Calculated properties

| Formula | Space group | Case | Method | Remark | Result |
|---|---|---|---|---|---|
| FeSn(BO3)2 | R-3 | - | r²SCAN+U | - | mass per unit volume 4.92 g/cm3; energy relative to competing phases -24 meV/atom |
| trigonal B$_{2}$NP | P3m1 | +0.75% biaxial strain in the (0001) plane | PET-OMat-S (machine-learned potential) | - | average volume per atom 8.9 Å³ per atom |
| monoclinic LiLuO$_{2}$ | C2/c | - | HSE | - | enthalpy of formation -2.99 eV/atom |
| Na-doped ZnTe (10^17 cm⁻³) grown at 1000 °C with an anion share of 0.95 | - | - | r²SCAN | in holes, at the solubility limit | log10 of the maximum achievable doping in cm⁻³ 19.46 |
| rhombohedral AlCoMnPt | R$\bar{3}$m | - | r²SCAN | - | net spin moment 1.25 μB per atom |
| orthorhombic CdGeS$_{4}$Sr | Ama2 | - | a hybrid's calculation of manganese's light (HSE06 ΔSCF on r²SCAN+U's structure, scaled to measurement) | - | Mn²⁺ photoluminescence (PL) energy 1.84 eV |
| rhombohedral CrGeTe$_{3}$ | R$\bar{3}$ | 2D sheet, 2 layers | rev-vdW-DF2 | - | energy of cleavage 0.33 J m-2 |
| hexagonal lithium potassium tungstate | P6$_{3}$ | - | r²SCAN+rVV10 | - | mass per unit volume 4.12 g/cm3; energy relative to competing phases 28 meV/atom; cohesive energy per atom 5.58 eV/atom |